Computed values

Calculations on AgGaSSe (I2₁2₁2₁) (at the lattice parameters of AgInSSe) with GW (G0W0@r2SCAN) yield a calculated direct band gap of 1.466 eV. In the lab, AgGaSSe (alloy, I-42d) shows a band gap of 2.33 eV (nanostructure, UV-vis absorption edge extrapolation).